{"formula": "AuGaCr4S8", "sg": "F-43m, #216", "xc": "DFT (r2SCAN)", "per-axis rms displacement of Au atoms from equilibrium at 298 K [Å]": 0.115, "per-axis rms displacement of Ga atoms from equilibrium at 298 K [Å]": 0.081, "per-axis rms displacement of Cr atoms from equilibrium at 298 K [Å]": 0.077, "per-axis rms displacement of S atoms from equilibrium at 298 K [Å]": 0.080}
{"formula": "La4Ru2Ag", "sg": "Cc, #9", "xc": "DFT (r2SCAN)", "resistivity × MFP, worst axis [×10⁻¹⁶ Ω m²]": 58.1}
{"formula": "AcRu2P2", "sg": "I4/mmm, #139", "xc": "DFT (r2SCAN)", "net magnetization [μB/atom]": 0.00}
{"formula": "InSiO3", "sg": "P-31m, #162", "case": "O-site vacancy", "xc": "r²SCAN with HSE06 band edges", "(+/2+) double donor level above the valence band [eV]": 2.32, "(+/2+) double donor level below the conduction band [eV]": 2.03, "(0/+) donor level above the valence band [eV]": 2.40, "donor ionization energy (0/+) [eV]": 1.95}
{"formula": "MgAl2Se4", "sg": "Pnma", "xc": "DFT (r2SCAN)", "ρ [g/cm³]": 4.14, "energy above the convex hull of competing phases [meV atom⁻¹]": 20, "E_coh [eV/atom]": 3.86}
{"formula": "HfGeSi2O8", "sg": "P3, #143", "case": "under biaxial strain of +0.8% in the (0001) plane", "xc": "DFT (r2SCAN)", "calculated electronic band gap [eV]": 5.21}
{"formula": "Y2NiGe", "sg": "P21/m", "xc": "DFT (r2SCAN)", "R at λ = 450 nm [%]": 43, "R at λ = 550 nm [%]": 52, "R at λ = 633 nm [%]": 49, "R at λ = 650 nm [%]": 49}
{"formula": "CaIr2O6", "sg": "Pnma, #62", "xc": "hybrid DFT (HSE06)", "calculated smallest direct gap [eV]": 0.91}
{"formula": "HfIr6Sn", "sg": "P4/mmm", "xc": "DFT-LDA", "electronic DOS in a window of about ±0.2 eV centered on the Fermi energy [states/eV per atom]": 0.772}
{"formula": "Ti3SiC", "sg": "Cmcm, #63", "case": "(010) surface plane, top layer half a layer of Si, then 2 Ti", "xc": "DFT (r2SCAN)", "isotropic surface stress f (tensile positive) [N/m]": 0.5}
{"formula": "GdCu4Al8", "sg": "I4/mmm", "xc": "DFT (r2SCAN)", "number of electrons in occupied 3p states per Al atom": 2.3, "mean energy of the filled aluminum 3p states measured from the Fermi level [eV]": -4.42}
{"formula": "B20 PdGa", "case": "Al at the Ga position, substitution level 1/16", "xc": "hybrid DFT (HSE06)", "ΔE_sub [eV]": -0.50}
{"formula": "La2Pt4GaAl", "sg": "P-3m1, #164", "xc": "DFT (r2SCAN)", "intraband plasma frequency [eV]": 4.72, "rms Fermi velocity ⟨v_F²⟩^(1/2) [×10⁵ m/s]": 6.26, "ρ_0λ product [×10⁻¹⁶ Ω m²]": 15.0, "lowest plasma frequency ω_p [eV]": 4.00, "largest principal value of ω_p [eV]": 5.04, "product of resistivity and electron mean free path along the most favourable axis [×10⁻¹⁶ Ω m²]": 13.4}
{"formula": "triclinic cupric tungstate", "xc": "vdW-DF2, Reuss's bound, as under hydrostatic pressure", "compression modulus [GPa]": 60, "experiment": "bulk modulus 139 GPa (triclinic cuproscheelite, high-pressure powder x-ray diffraction)"}
{"formula": "GdCoIn5", "sg": "P4/mmm, #123", "xc": "DFT (r2SCAN)", "intraband plasma frequency [eV]": 3.63, "rms Fermi velocity ⟨v_F²⟩^(1/2) [×10⁵ m/s]": 5.90, "ρ_0λ product [×10⁻¹⁶ Ω m²]": 23.5, "lowest plasma frequency ω_p [eV]": 3.10, "largest principal value of ω_p [eV]": 3.86, "product of resistivity and electron mean free path along the most favourable axis [×10⁻¹⁶ Ω m²]": 21.3}
{"formula": "ErYO2(OH)2", "sg": "Pm, #6", "xc": "DFT (r2SCAN)", "number of electrons in occupied 5d states per Er atom": 1.2, "occupied Er 5d band center relative to the valence band maximum [eV]": -2.34, "number of electrons in occupied 4d states per Y atom": 1.2, "occupied Y 4d band center relative to the valence band maximum [eV]": -2.30, "number of electrons in occupied 2p states per O atom": 5.0, "occupied O 2p band center relative to the valence band maximum [eV]": -2.12}
{"formula": "PtInGa", "sg": "P4/nmm", "xc": "hybrid DFT (HSE06)", "calculated electronic band gap [eV]": 0.00}
{"formula": "Rh3CuAl4", "sg": "P4/mmm", "xc": "MS1", "average volume per atom [Å^3/atom]": 13.1}
{"formula": "amorphous B0.551C0.333N0.115:H (22 at.% H, 2.333 g/cc)", "xc": "r²SCAN+rVV10", "remark": "a learned potential made the glass", "tensile modulus [GPa]": 261.916, "average number of nearest neighbors per atom": 4.121, "bond length (mean) [Å]": 1.616, "formation energy [eV/atom]": 0.052, "pressure [GPa]": 10.592}
{"formula": "PdV2S6", "sg": "C2/m, #12", "xc": "r²SCAN+rVV10", "compression modulus [GPa]": 49}
{"formula": "I-42d AgAlTe2(110) on I-42d ZnSnSb2(110)", "xc": "hybrid DFT (HSE06)", "remark": "not checked against measurements", "valence band discontinuity ΔE_v (positive if higher in AgAlTe2) [eV]": -0.89, "conduction band discontinuity ΔE_c (positive if higher in AgAlTe2) [eV]": 0.71}
{"formula": "A-lanthanum sesquioxide", "case": "O self-interstitial paired with Hf at the La position", "xc": "PBE0", "(+/2+) double donor level above the valence band [eV]": 0.91, "(-/+) transition level above the valence band [eV]": 2.29}
{"formula": "Mn5NiPd6", "sg": "Immm, #71", "xc": "DFT (r2SCAN)", "V_zz at the Ni nucleus [×10²¹ V/m²]": -6.84, "asymmetry parameter η of the Ni EFG tensor": 0.38, "modulus of the nickel nuclear quadrupole coupling e²Qq/h [MHz]": 26.8, "highest NQR transition frequency for Ni [MHz]": 13.7}
{"formula": "trirutile magnesium ditantalate", "case": "Ta(4f) photoemission peak, reference: tantalum, in space group 229", "xc": "DFT (r2SCAN)", "BE relative to the VBM [eV]": 24.01, "ΔBE [eV]": 2.41, "initial-state contribution to the core-level shift [eV]": 0.58, "final-state screening contribution to the chemical shift [eV]": 1.83}
{"formula": "C5Bi4", "sg": "R3c, #161", "xc": "DFT (r2SCAN)", "calculated electronic band gap [eV]": 0.00}
{"formula": "MgIn2TiO6", "sg": "R3, #146", "case": "600 K", "xc": "DFT (r2SCAN)", "κ_lat [W/m-K]": 4.0, "κ_L (isotopically pure) [W/m-K]": 4.0, "κ_ph with boundary scattering for 100 nm grains [W/m-K]": 2.9, "lattice component of thermal diffusivity [mm²/s]": 1.2, "volumetric specific heat at constant volume [MJ/(m³ K)]": 3.38, "C_v-weighted anharmonic phonon linewidth as % of frequency": 4.8}
{"formula": "Sr5Pd2Au", "sg": "I4/mcm", "xc": "DFT (r2SCAN)", "hyperbolic spectral bandwidth Δ(ħω) [eV]": 0.00, "mean ε2 over 800–2500 nm (interband only, no Drude term)": 26}
{"formula": "galenobismutite (PbBi2S4)", "xc": "r²SCAN+rVV10", "mean vibrational wavenumber of the Pb sublattice [cm⁻¹]": 55, "mean vibrational wavenumber of the Bi sublattice [cm⁻¹]": 73, "mean vibrational wavenumber of the S sublattice [cm⁻¹]": 194}
{"formula": "m-zirconium(IV) oxide", "case": "O-site vacancy paired with Nb at the Zr position", "xc": "DFT (r2SCAN)", "lowest total energy found for defects 3.61 Å apart minus that of the nearest pair in the +3 charge state [eV]": 0.06, "lowest total energy found for defects 3.75 Å apart minus that of the nearest pair in the +3 charge state [eV]": 0.01, "lowest total energy found for defects 3.96 Å apart minus that of the nearest pair in the +3 charge state [eV]": 0.08, "lowest total energy found for defects 4.31 Å apart minus that of the nearest pair in the +3 charge state [eV]": -0.03, "lowest total energy found for defects 4.57 Å apart minus that of the nearest pair in the +3 charge state [eV]": 0.00, "lowest total energy found for defects 4.81 Å apart minus that of the nearest pair in the +3 charge state [eV]": 0.00}
{"formula": "Sr2Pd(OH)8", "sg": "P21/c", "xc": "DFT (r2SCAN)", "electron effective mass m* [m_e]": 3.20}
{"formula": "Ba2MgIn2As4", "sg": "C2/m", "xc": "r²SCAN+rVV10 shifted to the HSE06 gap", "calculated absorption edge offset above E_g [eV]": 0.79, "direct absorption edge (α = 10 μm⁻¹) [eV]": 2.06, "absorption coefficient at 589 nm from direct transitions [per μm]": 10, "maximum theoretical PV efficiency for a 0.5-micrometer-thick absorber (direct absorption only) [%]": 10.2}
{"formula": "MnZn4", "sg": "C2/m", "xc": "DFT (r2SCAN)", "net magnetization [μB/atom]": 0.00}